| Compound | Space group | System | lab value | Theory | Remark | Calculated band gap [eV] |
|---|---|---|---|---|---|---|
| Ti5Si4 | P41212 | - | - | r2SCAN meta-GGA | - | 0.00 |
| strontium nitride hydride | R-3m, rhombohedral | - | - | r²SCANh | - | 2.72 |
| SrLa7Cu4Sn4O24 | Pm, monoclinic | - | - | HSE06 hybrid DFT | - | 0.50 |
| HfTi5Mo2Ga4 | C2/m, monoclinic | +0.8% biaxial strain in the (001) plane | - | DFT (PBEsol) | - | 0.00 |
| PrNiGe | Pnma, orthorhombic | - | - | r2SCAN meta-GGA | 4f levels left out | 0.00 |
| Nb14InSn | Cmmm, orthorhombic | - | - | r2SCAN meta-GGA | - | 0.00 |
| HgCdSnSe4 | I-4, tetragonal | - | - | HSE06 hybrid DFT | - | 1.28 |
| monoclinic arsenic selenide | - | start: r²SCAN | band gap 2.1 eV (crystalline) | GW (G₀W₀@r²SCAN) | - | 2.49 |
| thortveitite-type lutetium pyrosilicate | - | - | optical gap 7.15 eV (10 K, exciton peak in synchrotron VUV luminescence excitation) | DFT (PBEsol) | - | 4.65 |
| Ag6Ge2O7 | P2_1, monoclinic | -1% uniaxial strain along [001] | - | TM | doubtful: the gap is so narrow that the bands may be crossed or inverted | 0.04 |
| A-site-ordered spinel LiGaCr4S8 | - | - | - | r2SCAN meta-GGA | - | 1.48 |
| X1-lutetium oxyorthosilicate | - | - | Lu2SiO5 (C2/c): optical gap 6.6 eV (8 K) | HSE06 hybrid DFT | - | 6.35 |
| Pr4N2Te3 | Pnma, orthorhombic | - | - | HSE06 hybrid DFT | 4f levels left out | 1.35 |
| C5H10Cl2O2 | Cc | - | - | r²SCAN+rVV10 | - | 5.93 |
| Ni2PdSe2 | I4/mmm | - | - | HSE06 hybrid DFT | - | 0.00 |
| Hf3SSeTe4 | P3m1, trigonal | +1.6% biaxial strain in the (0001) plane | - | r2SCAN meta-GGA | - | 0.00 |
| Cd2BeO3 | Cmc2_1, orthorhombic | - | - | HSE06 hybrid DFT | - | 2.15 |
| SnSi5 | Cmce, orthorhombic | - | - | r2SCAN meta-GGA | - | 0.00 |
| MgPb3SnSe5 | R3m, rhombohedral | - | - | r2SCAN meta-GGA | - | 0.37 |
| ZrCo2Sb2 | P-3m1, trigonal | - | - | r2SCAN meta-GGA | - | 0.00 |
| Sr2HfPtO6 | C2/m, monoclinic | at 20 GPa | - | SOGGA | - | 2.05 |
| NaZnCl3 | C2/c, monoclinic | - | - | HSE06 hybrid DFT | - | 5.82 |
| Na2SrPbBr6 | R3, rhombohedral | - | - | HSE06 hybrid DFT | - | 4.78 |
| La2MgTe4 | I-42d, tetragonal | - | - | HSE06 hybrid DFT | - | 1.57 |